Computed values

Q: What does LDA give for Pb2CdI6 in P-31m (remark: without LO-TO splitting)?
A: The maximum zone-center phonon frequency (no LO-TO splitting) is 128 cm-1.

Q: What does r2SCAN+U+rVV10 give for Co(H$_{2}$PO$_{4}$)$_{2}$·2H$_{2}$O in P2$_{1}$/c (remark: without LO-TO splitting)?
A: The maximum zone-center phonon frequency (no LO-TO splitting) is 3371 cm-1.

Q: What does r2SCAN give for Ta$_{2}$BaO$_{6}$ in P-31m (remark: without LO-TO splitting)?
A: The maximum zone-center phonon frequency (no LO-TO splitting) is 774 cm-1.

Q: What does PBE0 give for FeNaO$_{6}$Cl in P312 (remark: without LO-TO splitting)?
A: The maximum zone-center phonon frequency (no LO-TO splitting) is 853 cm-1.

Q: What does PBEsol give for Al$_{3}$Ni$_{5}$ in Cmmm (under biaxial strain of +1% in the (010) plane) (remark: without LO-TO splitting)?
A: The maximum zone-center phonon frequency (no LO-TO splitting) is 394 cm-1.

Q: What does PBEsol give for C40 CrSi$_{2}$ (under uniaxial strain of +4.5% in the [11-20] direction) (remark: without LO-TO splitting)?
A: The maximum zone-center phonon frequency (no LO-TO splitting) is 482 cm-1.
Experimentally, CrSi2 (P6222) has a highest zone-centre phonon of 456 cm⁻¹ (the highest Raman-active mode, at 295 K, by Raman spectroscopy, on a single crystal).

Task: estimate the SevenNet-0 (machine-learned potential) result for Cu$_{2}$LaAsP in I4mm (remark: doubtful: it relaxed to a cell whose proportions differ from the given one's by over 8%; without LO-TO splitting).
Answer: maximum zone-center phonon frequency (no LO-TO splitting) 254 cm-1

Q: What does PET-OMAD-S (machine-learned potential) give for ordered In$_{0.5}$Al$_{0.5}$P$_{0.5}$Sb$_{0.5}$ in P2$_{1}$/m (remark: without LO-TO splitting)?
A: The maximum zone-center phonon frequency (no LO-TO splitting) is 365 cm-1.

Task: estimate the revPBE result for MAX-phase V$_{2}$GeC (remark: without LO-TO splitting).
Answer: maximum zone-center phonon frequency (no LO-TO splitting) 664 cm-1

Task: estimate the PET-OMat-S (machine-learned potential) result for CuNb$_{5}$ in P4/mmm (remark: without LO-TO splitting).
Answer: maximum zone-center phonon frequency (no LO-TO splitting) 220 cm-1

Q: What does PBEsol give for AgCu2SiS4 in I-42m (remark: without LO-TO splitting)?
A: The maximum zone-center phonon frequency (no LO-TO splitting) is 496 cm-1.

Q: What does r2SCAN give for Nb$_{5}$Ge$_{3}$ in I4/mcm (remark: without LO-TO splitting)?
A: The maximum zone-center phonon frequency (no LO-TO splitting) is 318 cm-1.

Q: What does r2SCAN give for SnZnPbMgTe$_{4}$ in P2/m (at the lattice parameters of MgPbCdSnTe$_{4}$) (remark: without LO-TO splitting)?
A: The maximum zone-center phonon frequency (no LO-TO splitting) is 173 cm-1.

Q: What does r2SCAN+rVV10 give for KSeCN in P21/c (remark: without LO-TO splitting)?
A: The maximum zone-center phonon frequency (no LO-TO splitting) is 2106 cm-1.
In the lab, it shows a highest zone-centre phonon of 2074 cm⁻¹ (powder, Raman).

Task: estimate the HSE06 result for LiSbO$_{3}$ in Pnna (remark: without LO-TO splitting).
Answer: maximum zone-center phonon frequency (no LO-TO splitting) 802 cm-1

Task: estimate the r2SCAN result for Ga$_{3}$YSrO$_{7}$ in Cmm2 (remark: has imaginary modes; without LO-TO splitting).
Answer: maximum zone-center phonon frequency (no LO-TO splitting) 816 cm-1